First-principles data

1. Al5InSb2As4 in P3m1: DFT-PBEsol calculated band gap 0.46 eV
2. Sr2Ga2O5 in Immm: DFT (LDA) calculated band gap 2.14 eV
3. AgCoF6 in P-1: DFT-HSE06 calculated band gap 2.23 eV
4. BaCuSb in P-6m2: DFT-HSE06 calculated band gap 0.33 eV
5. Rh3PtGe2 in Pmc21: DFT-r2SCAN calculated band gap 0.00 eV
6. Ge7C in Amm2, +0.8% biaxial strain in the (001) plane: GFN1-xTB (tight binding) calculated band gap 0.00 eV
7. Cs3O4F in I4/mmm, on the lattice of Rb3O4F: HSEsol calculated band gap 0.00 eV
8. CuCN2 in Cmcm: r2SCAN+rVV10 calculated band gap 0.34 eV
9. CsAgPdF6 in P312: DFT-HSE06 calculated band gap 2.98 eV
10. ordered AlAs0.25Sb0.75 in P-4m2, +1% uniaxial strain along [100]: DFT (LDA) calculated band gap 0.86 eV
11. Cs2AgPmI6 in P-3m1: DFT-HSE06 (remark: 4f levels left out) calculated band gap 3.29 eV
12. BaZnO2 in Cmcm, +2% biaxial strain in the (010) plane: DFT-PBEsol calculated band gap 2.18 eV
13. MgTiCuGa in Pmmm: rMS-RPBEl calculated band gap 0.00 eV
14. C11H16O2 in P21: r2SCAN+rVV10 calculated band gap 4.53 eV
15. Rb2BeSiSe4 in Fddd: DFT-HSE06 calculated band gap 3.28 eV
16. RbAuCl4 in C2/c, on the r2SCAN+rVV10 structure: PBE0 calculated band gap 3.93 eV [experiment: optical gap = 2.37 eV (layered ABX4 type, monoclinic, powder absorption spectroscopy)]
17. PdGaO2 in R-3m: mBEEF calculated band gap 0.00 eV
18. Cs2PaOI5 in I4mm: r2SCAN+rVV10 calculated band gap 2.25 eV
19. γ-Sr2GeSe4: DFT-HSE06 calculated band gap 2.70 eV [experiment: band gap = 2.0 eV (optical)]
20. ScAu3 (001) in Pmmn, 5.0 Å film: DFT-r2SCAN calculated band gap 0.00 eV
21. Hg3Zn2S4Te in R3m, on the lattice of Cd3Zn2S4Te: HISS calculated band gap 0.87 eV
22. TiW3B4 in Pmm2: DFT-r2SCAN calculated band gap 0.00 eV
23. Rb2NiF4 in I4/mmm: DFT-HSE06 calculated band gap 6.24 eV
24. Zr3CuAu2Ga3Sn3 in P-1, -3% biaxial strain in the (010) plane, other dimensions held: HISS calculated band gap 0.00 eV